Calculated properties

In the lab, Cs2TeCl6 (Fm-3m) shows a highest zone-centre phonon of 286 cm⁻¹ (powder, Raman). With DFT-PBEsol, we obtain for vacancy-ordered double perovskite Cs2TeCl6 (remark: without LO-TO splitting) a highest zone-center phonon frequency of 279 cm⁻¹.
With SevenNet-0 (machine-learned potential), we obtain for L12 Ni3Ge in Pm-3m (under an applied pressure of 4 GPa) (remark: without LO-TO splitting) a highest zone-center phonon frequency of 242 cm⁻¹.
Measurements on unstrained InP (zinc blende, F-43m) find a highest zone-centre phonon of 305 cm⁻¹ (single crystal, 300 K, Raman scattering). With GFN1-xTB (tight binding), we obtain for InP (under uniaxial strain of +2% in the [111] direction) (remark: without LO-TO splitting) a highest zone-center phonon frequency of 330 cm⁻¹.
With DFT-r2SCAN, we obtain for TaLiN2 in R-3m (remark: without LO-TO splitting) a highest zone-center phonon frequency of 689 cm⁻¹.
Calculations on Al5NbTi2 in P4/mmm with DFT-r2SCAN (remark: without LO-TO splitting) yield a highest zone-center phonon frequency of 343 cm⁻¹.
With r2SCAN+rVV10, we obtain for AuNaS2 in C2/m (remark: without LO-TO splitting) a highest zone-center phonon frequency of 345 cm⁻¹.
Calculations on fluorite-type Ga2Pt (under +1.12% shear between [110] and [001]) with PET-OMat-S (machine-learned potential) (remark: without LO-TO splitting) yield a highest zone-center phonon frequency of 151 cm⁻¹.
With r2SCAN+rVV10, we obtain for SnPbF4 in Aem2 (remark: without LO-TO splitting) a highest zone-center phonon frequency of 430 cm⁻¹.
When ScN (Fm-3m) is measured, the highest zone-centre phonon is 340.7 cm⁻¹ (film, spectroscopic ellipsometry). With DFT-PBEsol, we obtain for rock-salt ScN in Fm-3m (remark: without LO-TO splitting) a highest zone-center phonon frequency of 304 cm⁻¹.
With DFT-PBE, we obtain for fluorite-type Al2Cu in Fm-3m (remark: without LO-TO splitting) a highest zone-center phonon frequency of 272 cm⁻¹.
With DFT-PBEsol, we obtain for half-Heusler RuTaSb (at the lattice parameters of ZrRuSb) (remark: without LO-TO splitting) a highest zone-center phonon frequency of 204 cm⁻¹.
With DFT-r2SCAN, we obtain for HfSrCs2O4 in Pc (remark: without LO-TO splitting) a highest zone-center phonon frequency of 740 cm⁻¹.